Computed values

[r²SCAN] Cu₂TaW (space group Fm-3m): density of states within about 0.2 eV of the Fermi level = 1.077 states/eV per atom, mean Fermi velocity = 3.084 10⁵ m/s
[r2SCAN+U] Li₉Ni₄O₁₆Ti₃ (space group R3m): volume = 8.5 Å³ per atom
[r²SCAN] Mo₂NbW (space group Fm-3m): resistivity at 300 K = 5.1 μΩ cm
[GGA-PBE] O₄SZn (space group I-4): energy of formation = -1.41 eV per atom [expt.: O4SZn (Pnma): formation enthalpy -983 kJ/mol (powder, standard thermochemical table)]
[SCAN] zinc-blende AlP: volume = 20.5 Å³ per atom
[r²SCAN] B20 PtAl (space group P213): density = 12.70 g/cm³, energy above competing phases = -82 meV/atom, cohesive energy = 5.75 eV/atom, states at Fermi level = 0.14 per eV per atom [expt.: density 12.8 g/cm³ (X-ray)]
[r2SCAN+rVV10] PSe₂Ti₂ (space group R-3m): density = 4.94 g/cm³, energy above competing phases = 14 meV/atom, cohesive energy = 5.06 eV/atom, states at Fermi level = 0.40 per eV per atom
[HSE] Bi₂IInTe₄ (space group C2/m): calculated band gap = 1.07 eV